Calculated properties

When C20H8S2 (P21/c) is calculated with r²SCAN+D3(BJ) (remark: doubtful: two programs disagree under rVV10), the unit-cell edge length b is 4.276 angstrom. In experiments on it, a = 9.659, b = 4.373 Å (single crystal, 173 K, single-crystal X-ray diffraction, on the paper's own axes).